Simulation summary

LiSbS2 (Fdd2)
functional: r2SCAN+rVV10
E_f: -0.78 eV atom⁻¹

AgIrF7 (C2/m)
functional: r2SCAN
E_f: -1.52 eV atom⁻¹

alpha-MgLiN (F-43m)
functional: r2SCAN+D3(BJ)
E_f: -0.83 eV atom⁻¹

HfO2 (P42/nmc)
functional: PBEsol
E_f: -3.52 eV atom⁻¹
observed: HfO2 (P21/c): formation enthalpy -1145 kJ/mol (298 K, Barin thermochemical tables)